Formula & Symmetry & Case & Theory & Remark & Result & measured \\
\hline
KTl2InCl6 & R-3 & - & r²SCAN+rVV10 & - & electron DOS effective mass 2.7 m₀; effective density of states at the conduction band edge at 300 K 1.1e+20 cm^-3; energy offset of the second conduction band from the first 1.07 eV; effective mass of holes 2.6 m₀; valence band DOS mass 2.5 m₀; 300 K effective density of valence-band states N$_V$ 9.8e+19 cm^-3 & - \\
PaGeO$_4$Br & C2/m, monoclinic & - & r²SCAN & - & n(Ge 4p) per atom summed over filled states 0.9; occupied Ge 4p band center relative to the valence band maximum -5.11 eV; n(O 2p) per atom summed over filled states 4.7; occupied O 2p band center relative to the valence band maximum -3.42 eV; n(Br 4p) per atom summed over filled states 5.2; occupied Br 4p band center relative to the valence band maximum -1.39 eV & - \\
CsRbAuAs & Ama2, orthorhombic & - & EV93 & - & calculated electronic band gap 1.38 eV & - \\
Si$_{0.45}$N$_{0.3}$C$_{0.25}$ glass (2.381 g/cm3) & - & - & r²SCAN+rVV10 & a learned potential made the glass & mean Born charge of C -2.14 e; mean Born charge of N -2.58 e; mean Born charge of Si 2.91 e & - \\
Sr$_2$IrO$_5$ & Pnma, orthorhombic & - & HSE & - & calculated minimum direct band gap 2.01 eV & - \\
Ru$_{0.75}$Bi$_{1.25}$Te$_3$ & R-3m, rhombohedral & random substitutional alloy & r²SCAN+rVV10 & - & mean nearest-neighbor Bi–Te bond distance 3.14 Å; mean nearest-neighbor Ru–Te bond distance 2.72 Å & - \\
BaOs$_2$Si$_2$ & Fddd, orthorhombic & - & r²SCAN & - & mean ε2 over 800–2500 nm (interband only, no Drude term) 18 & - \\
KCrO2 & P63/mmc & - & LDA & not the ground state & magnetic moment per atom 0.75 Bohr magnetons per atom & - \\
BaTeS$_2$ & Imm2, orthorhombic & - & r²SCAN+rVV10 and r²SCAN & - & strongest IR peak position 330 cm⁻¹; maximum IR mode intensity 218 km/mol; total IR intensity 688 km/mol; highest polar LO phonon frequency 358 cm⁻¹ & - \\
SrP$_3$ & C2/m, monoclinic & electrons as charge carriers & r²SCAN+SOC & The undoped crystal's own electrons and holes change the coefficient by 10 μV/K or more up to 10¹⁸ per cm³ at 600 K and up to 10¹⁹ at 900 K, and the second set's often at heavier doping and lower temperature too. Those values hang on the gap, and on giving electrons and holes the same relaxation time. r2SCAN usually makes a gap too narrow. HSE06 gives these bands a gap of 0.96 eV & Seebeck coefficient S at T = 300 K and doping concentration 1e+18 cm⁻³ -432 μV K⁻¹; Seebeck coefficient S at T = 300 K and doping concentration 1e+19 cm⁻³ -243 μV K⁻¹; Seebeck coefficient S at T = 300 K and doping concentration 1e+20 cm⁻³ -107 μV K⁻¹; Seebeck coefficient S at T = 300 K and doping concentration 1e+21 cm⁻³ -25 μV K⁻¹ & - \\
rhombohedral RbDyO$_2$(0001)/tetragonal silver indium sulfide (103) stack, lattice match 3 & - & - & r²SCAN+rVV10 with HSE06 band edges & 4f levels left out & valence band offset of the film with respect to the substrate 0.460 eV; conduction band offset of the film with respect to the substrate 4.04 eV & - \\
FeInO$_3$ & Pnma, orthorhombic & - & r²SCAN & - & mean atomic volume 10.8 A^3/atom & FeInO3 (P63/mmc): volume 11.67 Å³/atom (296 K, diffraction) \\